carbon disulphide (CS₂) (Pnma) by HSE06+D3 → volume 29.8 Å³/atom
Zr₃SiB₅ (Cmcm) by r2SCAN meta-GGA → density ρ 5.68 g/cm^3, cohesive energy 6.75 eV per atom, DOS at the Fermi level 0.188 per eV per atom
CaLaNi₄In₂ (Pmm2) by r2SCAN meta-GGA → principal EFG component V_zz at the Ca site 1.54 ×10²¹ V/m², asymmetry parameter of the electric field gradient at Ca 0.04, Ca quadrupolar coupling constant C_Q (absolute value) 1.52 MHz, highest ν_NQR(Ca) 0.326 MHz, principal EFG component V_zz at the La site 4.37 ×10²¹ V/m², asymmetry parameter of the electric field gradient at La 0.96
Nb2VW3Mo6 (Immm) by r2SCAN meta-GGA → ΔH_f -0.07 eV per atom
Y₂SnAt₂ (R3̄m) by r²SCAN+rVV10 shifted to the HSE06 gap → refractive index at 589 nm (E ⊥ c) 1.72, index of refraction for c-polarized light (589 nm) 3.42
Cr2B (I4/mcm), +1% biaxial strain in the (001) plane by r2SCAN meta-GGA → density of states N(E) averaged over approximately E_F ± 0.2 eV 0.778 states/eV per atom, energy relative to the unstrained structure 3.265 meV per atom, average in-plane normal stress (+ tensile, − compressive) 5.538 GPa
Ba₂BiO₃F (P4/nmm) by GGA-PBEsol → ΔH_f -2.35 eV per atom
Na3Ag2AuS3 (Fddd) by r²SCANh, of the electrons alone, at long wavelengths → Δn 0.102, index of refraction 2.128
perovskite gadolinium chromite by r²SCAN+U → stiffness coefficient c11 308 GPa, stiffness coefficient c12 126 GPa, stiffness coefficient c13 167 GPa, stiffness coefficient c22 358 GPa, stiffness coefficient c23 126 GPa, stiffness coefficient c33 320 GPa
ScInS₃ (Cmc2₁) by rVV10 → theoretical E_g^dir 1.500 eV
NaLiHfTeO₆ (R3) by HSE06 hybrid DFT → E_onset (α = 10 μm⁻¹) 5.842 eV, reflectivity R(λ = 589 nm) 7.563 %, n at 589 nm 1.759, absorption index k at 589 nm 0.000, n at 193 nm 2.066, absorption index k at 193 nm 0.552
GdIr3B2 (P6/mmm) by r2SCAN meta-GGA → principal EFG component V_zz at the Gd site 21.8 ×10²¹ V/m², asymmetry parameter of the electric field gradient at Gd 0.00, Gd quadrupolar coupling constant C_Q (absolute value) 669 MHz, highest ν_NQR(Gd) 335 MHz, asymmetry parameter of the electric field gradient at B 0.00
BaAl4S7 (Pmn21), S on Al's site, site 4b at 0.25 0.18 0.42 by DD-RSH-CAM (remark: further charges may be stable) → (+3/+2) charge transition level above the VBM 1.08 eV, (+3/+2) charge transition level below the CBM 3.85 eV, (+2/+1) charge transition level above the VBM 1.09 eV, (+2/+1) charge transition level below the CBM 3.83 eV, (+1/0) charge transition level above the VBM 1.51 eV, (+1/0) charge transition level below the CBM 3.41 eV
Pd₆ZnAs₂ (C2/m) by r2SCAN meta-GGA → mean Bader atomic volume of palladium 16.0 Å^3, mean Bader atomic volume of zinc 10.7 Å^3, mean Bader atomic volume of arsenic 14.6 Å^3
Rb2LiRuF6 (Fm-3m) by r2SCAN meta-GGA → volume 14.0 Å³/atom
V₃RuIr₂ (P4/mmm) by r2SCAN meta-GGA → d_NN(V–Ru) 2.60 Å, d_NN(V–Ir) 2.64 Å
FrCuPaS₃ (Cmcm) by r²SCAN+rVV10 → highest spin moment in any atom-centred sphere 0.92 μ_B
CaLaCrWO6 (Pc), (010) surface, ending in 2 O over Ca by r²SCAN+U → local magnetic moment of the topmost Cr atoms 2.23 μ_B, local magnetic moment of the topmost W atoms 0.61 μ_B
iridium diphosphide (IrP₂) (P2₁/c) by r2SCAN meta-GGA → modulus of rigidity (G) 144 GPa, E-modulus 351 GPa, Poisson's ratio σ 0.22, density ρ 9.22 g/cm^3, bulk modulus 207 GPa, elastic anisotropy (universal index) 0.40; vs expt.: density = 9.25 g/cm³ (arsenopyrite, 298 K)
AlVSbO₆ (P4₂nm) by r²SCAN+U → B/G ratio 1.73, longitudinal wave velocity 8.80 km s⁻¹, transverse elastic wave velocity v_t 5.03 km s⁻¹, mean sound speed 5.58 km s⁻¹, Debye temperature (Θ_D) 770 K, κ_L,min 2.2 W/m-K
brucite Mg(OH)2 (P-3m1) by a hybrid's calculation of manganese's light (HSE06 ΔSCF on r²SCAN+U's structure, scaled to measurement) → photon energy of Mn(II) emission 1.58 eV
ZrNbGa₆ (P4/mmm) by r2SCAN meta-GGA → modulus of rigidity (G) 95 GPa, E-modulus 225 GPa
Ba₆Bi₂NF (Fm3̄m) by r²SCAN+rVV10 → theoretical bandgap 0.00 eV
PbZrO4 (I41/a), (114) surface by r²SCAN+rVV10 → surface energy γ 1.27 J/m2
Ta2AlC (P63/mmc), at 15 GPa by HSEsol → density of states N(E) averaged over approximately E_F ± 0.2 eV 0.239 states/eV per atom
NiTaO4 (P2/c), at 600 K by r²SCAN+U → a-axis lattice thermal conductivity 4.1 W/m-K, lattice contribution to the b-axis thermal conductivity 3.2 W/m-K, lattice part of the thermal conductivity along c 4.0 W/m-K
Ba₂TaO₄ (I4/mmm) by PBEsol + spin-orbit coupling → ω_p (E ∥ a) 3.6 eV, c-axis plasma frequency 2.4 eV
MnNi₆Al (P4/mmm) by r2SCAN meta-GGA → ω_p 5.14 eV, root-mean-square Fermi velocity 4.60 ×10⁵ m/s, ρλ 10.1 ×10⁻¹⁶ Ω m², minimum unscreened plasma frequency 5.13 eV, maximum Drude plasma frequency 5.15 eV, ρ × λ (best axis) 10.0 ×10⁻¹⁶ Ω m²
Ca₂PdPt₃Si₄ (P4̄m2) by r2SCAN meta-GGA → principal EFG component V_zz at the Ca site 1.18 ×10²¹ V/m², asymmetry parameter of the electric field gradient at Ca 0.24, Ca quadrupolar coupling constant C_Q (absolute value) 1.17 MHz, highest ν_NQR(Ca) 0.248 MHz, principal EFG component V_zz at the Pd site 5.80 ×10²¹ V/m², asymmetry parameter of the electric field gradient at Pd 0.00
InAuSn (F4̄3m) by GGA-PBEsol → Debye characteristic temperature from elastic data 152.5 K
La3Rh6Sb5 (Pmmn) by r2SCAN meta-GGA → modulus of rigidity (G) 34 GPa, E-modulus 91 GPa
C₁₁H₁₉N₃O₃ (P1) by r²SCAN+rVV10 shifted to the HSE06 gap → zero-frequency electronic refractive index 1.61, optical dielectric constant 2.59, n at 589 nm 1.63, double refraction at long wavelengths 0.087, birefringence Δn at 589 nm 0.092, V_d 53